Ca5Pd6In (Immm) by r2SCAN meta-GGA → theoretical bandgap energy 0.0 eV
AgTiLaN (Cmcm), at the lattice parameters of LaZrAgN by OFR2 → theoretical bandgap energy 0.0 eV
Sn$_{3}$NiBa (I4mm) by DFT (PBEsol) → theoretical bandgap energy 0.0 eV
Ga3AlSb4 (Pm) by PBE0 → theoretical bandgap energy 1.4 eV
AuRbH$_{2}$S$_{2}$ (Pm) by HSE06@PBE → theoretical bandgap energy 2.2 eV
Ni$_{7}$Ti$_{3}$P$_{4}$ (C2/m) by HSE06 hybrid DFT → theoretical bandgap energy 0.0 eV
CdRb$_{3}$H$_{5}$ (I4/mcm), +0.8% biaxial strain parallel to (001) by HSE06 hybrid DFT → theoretical bandgap energy 4.2 eV
fluorite terbium dioxide, 4f electrons not frozen in the core by HSE06 hybrid DFT → theoretical bandgap energy 2.5 eV; vs experimental value: band gap = 2.0 eV (fluorite, powder, diffuse reflectance)
Ga$_{3}$Ir$_{3}$TiHf$_{2}$Mg$_{3}$ (Imm2), +3.6% biaxial strain parallel to (001) by HSE06 hybrid DFT → theoretical bandgap energy 1.4 eV
Au$_{4}$LaCa (Imm2) by rMS-RPBEl → theoretical bandgap energy 0.0 eV
cubic perovskite strontium titanate, +2.4% biaxial strain parallel to (111) by evGW@r2SCAN → theoretical bandgap energy 4.0 eV; vs experimental value: unstrained SrTiO3 (Pm-3m): band gap = 3.2 eV (powder, photoelectrochemical photocurrent spectrum)
C$_{15}$H$_{14}$BrN (Cc) by HSE06 hybrid DFT → theoretical bandgap energy 3.4 eV
Zn$_{4}$BeSe$_{2}$Te$_{3}$ (Cm) by DD-r2SCANH → theoretical bandgap energy 2.5 eV
NiPtFe$_{4}$, (110) thin film, thickness t ≈ 8 Å (ordered-cell indices), Cu substitution at the outermost Fe sites by DFT (PBEsol) → theoretical bandgap energy 0.0 eV
β-magnesium silver antimonide (P4/nmm) by r2SCAN meta-GGA → theoretical bandgap energy 0.0 eV; vs experimental value: MgAgSb (I-4c2): band gap = 0.16 eV (estimate from experiment)
Ti3Mn2Hg (P4/mmm) by r2SCAN meta-GGA → theoretical bandgap energy 0.0 eV
GaPt$_{3}$Y$_{4}$ (Pmm2), -1% biaxial strain parallel to (001) by DFT (PBEsol) → theoretical bandgap energy 0.0 eV
AgYCaSe$_{3}$ (P2$_{1}$/m) by HSE06 hybrid DFT → theoretical bandgap energy 1.6 eV
InCoZrMg (F$\bar{4}$3m), at the lattice parameters of MgZrIrIn by DFT (PBEsol) → theoretical bandgap energy 0.4 eV
Ag$_{2}$TeF$_{6}$ (P4$_{2}$/mnm) by HSE06 hybrid DFT → theoretical bandgap energy 4.0 eV
Mg30CoNbO32 (P4/mmm) by r2SCAN+U → theoretical bandgap energy 0.9 eV
VOSe (P3m1) by HSE06 hybrid DFT → theoretical bandgap energy 0.0 eV
beryllium sulfide (P$\bar{3}$m1) by LMBJ → theoretical bandgap energy 4.6 eV; vs experimental value: BeS (F-43m): band gap = 5.5 eV
beta-HfB$_{2}$O$_{5}$ by HSE06 hybrid DFT → theoretical bandgap energy 6.3 eV